Computed values

compound & space group & case & theory & remark & result & experiment \\
\hline
Sr4BiAsO & I4mm & hole transport & r²SCAN+SOC & - & S at carrier concentration 1e+18 cm⁻³ and T = 900 K 566 uV/K; S at carrier concentration 1e+19 cm⁻³ and T = 900 K 377 uV/K; S at carrier concentration 1e+20 cm⁻³ and T = 900 K 189 uV/K; S at carrier concentration 1e+21 cm⁻³ and T = 900 K 73 uV/K & - \\
Ca2Zn3Al5 & Ibam & - & r²SCAN & - & elastic stiffness constant C44 45.3 GPa; elastic stiffness constant C55 48.8 GPa; elastic stiffness constant C66 48.5 GPa & - \\
manganese thiogallate & I-4 & - & HSE06 & - & calculated minimum direct band gap 3.52 eV & band gap = 3.75 eV (single crystal, along c, spectroscopic ellipsometry) \\
Ba3CeTe7 & Imm2 & - & r²SCAN+rVV10 & - & first-neighbor distance r(Te–Te) 2.75 Å; d_NN(Ce–Te) 3.13 Å; d_NN(Ba–Te) 3.49 Å & - \\
PbSi6C7 & I-4m2 & - & r²SCAN & - & V/N 11.3 A^3/atom & - \\
LaZn2Sn2 & Cmcm & - & r²SCAN & - & interband ε_2 at 3 eV 15; interband ε_2 at 5 eV 6.3 & - \\
AgAu2Zn2 & C2/m & - & r²SCAN & - & interband ε_2 at 0.5 eV 30; interband ε_2 at 0.75 eV 43; interband ε_2 at 1 eV 38; interband ε_2 at 1.25 eV 27; interband ε_2 at 1.5 eV 15; interband ε_2 at 2 eV 9.7 & - \\
RbPaS3 & Pm-3m & interstitial Pa, in the growth that favours it most & r²SCAN+rVV10 with HSE06 band edges & further charges may be stable & energy of formation for net charge +5 with the electron chemical potential at the VBM -1.90 eV; energy of formation for net charge +4 with the electron chemical potential at the VBM -1.89 eV; energy of formation for net charge +3 with the electron chemical potential at the VBM -0.95 eV; energy of formation for net charge +2 with the electron chemical potential at the VBM 0.23 eV; energy of formation for net charge +1 with the electron chemical potential at the VBM 1.99 eV; energy of formation for net charge 0 with the electron chemical potential at the VBM 3.61 eV & - \\
scandium tellurite & P63/m & at T = 300 K & r²SCAN & - & heat-carrier mean free path (median) 21 nm; median speed of heat-carrying phonons 1.8 km/s; median lifetime of heat-carrying phonons 8.8 ps & - \\
ScPdAu4 & C2/m & - & r²SCAN & - & elastic stiffness constant C11 208 GPa; elastic stiffness constant C12 123 GPa; elastic stiffness constant C13 120 GPa; elastic stiffness constant C22 208 GPa; elastic stiffness constant C23 105 GPa; elastic stiffness constant C33 237 GPa & - \\
NaAgBiCl6 & C2/c & - & r²SCAN+rVV10 & - & energy above the hull (EAH) 34 meV/atom; E_coh 2.82 eV per atom; theoretical density 3.86 g/cm^3; spin-orbit-corrected formation energy per atom -1.134 eV per atom & - \\
FeOCl & Pmmn & - & r²SCAN+U+rVV10, under hydrostatic pressure & - & B_0 31 GPa & bulk modulus = 45 GPa (FeOCl type, 6 K, XRD equation of state) \\
C8H8Cl2CuNO2 & P-1 & - & r²SCAN+rVV10 & - & Bader partial charge averaged over N sites -1.34 e; Bader partial charge averaged over H sites 0.25 e; Bader partial charge averaged over Cu sites 0.77 e; Bader partial charge averaged over C sites 0.30 e; Bader partial charge averaged over O sites -1.24 e; Bader partial charge averaged over Cl sites -0.67 e & - \\
V3CrMn & C2/c & - & WC & - & density of states within about 0.4 eV of the Fermi energy 0.798 states/eV per atom & - \\
MgAl4VO8 & R3m & - & r²SCAN+U & - & V/N 9.6 A^3/atom & - \\
CaPtGa3 & I4mm & - & r²SCAN & - & bandwidth of hyperbolic dispersion 0.00 eV; mean interband ε″ (800–2500 nm) 31 & - \\